At the r²SCAN level, monoclinic Na3BiMg2O6 in No. 12 shows a heat of formation of -2.02 eV per atom.
At the GGA-PBEsol level, hexagonal NbCu in No. 194 shows a heat of formation of 0.60 eV per atom.
At the HSE level, tetragonal Na2Pd(CN)4 in No. 82 shows a heat of formation of -0.06 eV per atom.
According to RPBE, B3 zirconium carbide has a heat of formation of -0.36 eV per atom. In the lab, ZrC (Fm-3m) shows a formation enthalpy of -47.7 kcal/mol (298 K).
At the r²SCAN level, orthorhombic MnFeIrO4 in No. 74 shows a heat of formation of -1.40 eV per atom.
According to r²SCAN, trigonal CaThIr2P2 in No. 164 has a heat of formation of -1.20 eV per atom.
According to r²SCAN, Co2IO6 in P312 has a heat of formation of -0.79 eV per atom.
At the r²SCAN level, trigonal SrNb2O6 (strontium metaniobate) in No. 165 shows a heat of formation of -3.10 eV per atom.
According to GGA-PBEsol, trigonal Hf2CO in No. 164 has a heat of formation of -1.77 eV per atom.
According to HSE, cubic Li7NTe2 in No. 227 has a heat of formation of -0.62 eV per atom.
According to PET-OMat-S (machine-learned potential), tetragonal HgZn2S3 in No. 119 has a heat of formation of -0.57 eV per atom.
At the r²SCAN level, tetragonal RbLiS in No. 129 shows a heat of formation of -1.39 eV per atom.
According to GGA-PBEsol, orthorhombic LuNiGa4 in No. 63 has a heat of formation of -0.53 eV per atom.
At the r²SCAN level, trigonal HfTiCN in No. 156 shows a heat of formation of -1.29 eV per atom.
According to r2SCAN+rVV10, tetragonal NdIr4B4 in No. 86 has a heat of formation of -0.61 eV per atom.
At the r²SCAN level, monoclinic HfTiO4 (hafnium titanate) in No. 13 shows a heat of formation of -3.55 eV per atom. Measurements on HfTiO4 (orthorhombic alpha-PbO2 type, disordered, Pbcn) find a formation enthalpy of -2034 kJ/mol (powder, 298 K, oxide-melt solution calorimetry with tabulated oxide enthalpies).
According to r²SCAN, monoclinic NaCuPdO4 in No. 10 has a heat of formation of -0.83 eV per atom.
According to r²SCAN, trigonal Bi2SeS2 in No. 156 has a heat of formation of -0.42 eV per atom.
According to LDA, tetragonal Mg4Ir2Pt in No. 139 has a heat of formation of -0.45 eV per atom.
According to r²SCAN, rhombohedral Sc3Zr2P4 in No. 166 has a heat of formation of -1.41 eV per atom.
According to GGA-PBEsol, cubic Th3CdN in No. 221 has a heat of formation of -0.69 eV per atom.
According to r²SCAN, rhombohedral KPt2S3 in No. 166 has a heat of formation of -0.81 eV per atom.
At the r²SCAN level, rock-salt AgCl in Fm-3m shows a heat of formation of -0.64 eV per atom. In experiments on it, the formation enthalpy is -127 kJ/mol (cubic, 298 K).
At the r²SCAN level, BeB2O4 in P-42m shows a heat of formation of -2.55 eV per atom.